## BaCoTe2O8 (C2/m)
r2SCAN+U results
Pugh's ratio B/G: 2.23
speed of longitudinal sound waves: 3.57 km/s
shear-wave speed cs: 1.89 km/s
average speed of sound: 2.11 km/s
Debye temperature θD: 248 K
amorphous limit of the lattice thermal conductivity: 0.64 W/mK

## CsTlCdCl₆ (P312, #149)
r2SCAN+rVV10 results
theoretical lowest direct bandgap: 2.93 eV
theoretical Eg (with SOC): 2.90 eV

## Ti₆PtGa₅ (Immm, #71)
r²SCAN results
resistivity–mean free path product along the worst axis: 28.4 ×10⁻¹⁶ Ω m²

## Pd₃Ga (P6₃/mmc, #194)
r²SCAN results
cell volume per atom: 14.7 Å³/atom

## TiTaSi₂Sb₂ (P4mm, #99)
r²SCAN results
imaginary part of the dielectric constant due to interband transitions at 3 eV: 24
imaginary part of the dielectric constant due to interband transitions at 5 eV: 17

## Au2HfS3 (P-3m1)
r2SCAN+rVV10 results
formation energy: -0.84 eV atom⁻¹

## Cs2Pt3Se4 (Fmmm), electrons
r2SCAN+SOC results
thermopower at 900 K for a doping level of 1e+18 cm⁻³: -748 uV/K
thermopower at 900 K for a doping level of 1e+19 cm⁻³: -552 uV/K
thermopower at 900 K for a doping level of 1e+20 cm⁻³: -354 uV/K
thermopower at 900 K for a doping level of 1e+21 cm⁻³: -156 uV/K

## Cr₃BO₆ (Pnma, #62), temperature: 300 K
r2SCAN+U results
3rd-order/2nd-order force ratio in percent for thermal displacements with classical statistics: 12
Γ_4ph as a percentage of Γ_total for heat-carrying phonons: 2
100 × κC/(κP + κC): 1

## BaMn₂O₃ (Immm, #71)
r²SCAN results
maximum local magnetic moment: 3.92 Bohr magnetons
net magnetization: 0.00 T
ferromagnetic stabilization energy relative to the lowest competing magnetic order: -129 meV per magnetic atom
experimental value: ordered moment = 4.7 μB (for Mn, roughly, at 3 K, by neutron diffraction, on a powder)

## BaMoTeO₅F₂ (P2₁/c, #14)
r²SCAN results
m* of holes at 12° from the c-axis: 1.4 m_e
effective mass of holes in the b direction: 2.0 m_e
hole mass 12° off the bc-plane normal: 6.7 m_e

## Ta₂NbW (Fm3̄m, #225)
r²SCAN results
Fermi-level density of states: 1.02 per eV per atom

## Cs₃TmY₂Te₆ (C2/m, #12)
r2SCAN+rVV10 results
Tm–Te nearest-neighbor distance: 3.07 Å
Y–Te nearest-neighbor distance: 3.10 Å
Cs–Te nearest-neighbor distance: 3.76 Å